Computed values

compound & symmetry & system & measured & method & remark & result \\
\hline
Nb$_{5}$Au$_{4}$Si$_{4}$ & #87 & - & - & r2SCAN & - & bulk modulus K 180 GPa \\
Sr$_{2}$YPaN$_{4}$ & #10 & - & - & r2SCAN & - & mean Bader charge on strontium atoms 1.43 e; mean Bader charge on yttrium atoms 2.00 e; mean Bader charge on protactinium atoms 2.47 e; mean Bader charge on nitrogen atoms -1.83 e \\
C$_{4}$H$_{9}$FeN$_{2}$O$_{2}$S & #12 & - & - & r2SCAN+rVV10 & - & formation energy relative to the convex hull 332 meV atom⁻¹; E$_{coh}$ 4.17 eV atom⁻¹; calculated density 1.81 g/cm3 \\
Fr$_{2}$Li$_{3}$GaO$_{4}$ & #72 & - & - & HSE06 & - & theoretical band-gap energy 4.8 eV \\
C$_{7}$H$_{15}$N$_{3}$O$_{5}$ & #4 & - & - & r2SCAN+rVV10 & - & density of states effective mass for electrons 7.7 mₑ; effective DOS N$_{c}$ (T = 300 K) 5.3e+20 cm^-3; energy distance from the lowest conduction band to the next 0.00 eV; m$_{h}$* 29 mₑ; hole density-of-states effective mass 12 mₑ; effective valence band density of states (300 K) 1e+21 cm^-3 \\
Ti$_{6}$MoCu & #139 & - & - & HSE06 & - & mean density of states in a window of roughly ±0.4 eV centred on E$_{F}$ 0.904 states/eV per atom \\
cubic Laves phase NaPt$_{2}$ & - & - & - & r2SCAN & - & closest Pt–Pt contact distance 2.65 Å; minimum Na–Pt interatomic distance 3.11 Å \\
antifluorite lithium oxide & - & +1.6% uniaxial strain along [110] & - & r2SCAN & - & strain energy per atom 0.127 meV atom⁻¹; axial stress under uniaxial loading (tensile positive) 2.716 GPa \\
Cd$_{4}$Te$_{2}$SeS & #121 & - & - & HSE06 & - & high-frequency dielectric constant ε$_{∞}$ 6.42; refractive index n 2.53; Δn 0.005; sub-bandgap reflectance 0.188; electronic polarizability α$_{e}$ 37.4 Å³ per formula unit \\
C$_{12}$H$_{10}$Cl$_{2}$HgN$_{2}$O$_{4}$ & #2 & at 0.5 GPa & C12H10Cl2HgN2O4 (P-1) at ambient pressure: volume = 11.63 Å³/atom (298 K, diffraction) & PET-OMat-S+D3(BJ) (machine-learned potential) & - & cell volume per atom 11 Å3/atom \\
β-LiAsSe$_{2}$ & - & v$_{\mathrm{Li}}$ defect, in the growth that favours it most & - & r2SCAN with HSE06 band edges & further charges may be stable & defect formation energy E^f for a mid-gap Fermi level 0.68 eV \\
BaMoO$_{3}$ (110) on BAs (110) & - & - & - & r2SCAN+rVV10 & this method failed a lab check: work of separation & interfacial work of separation 1.61 J m⁻² \\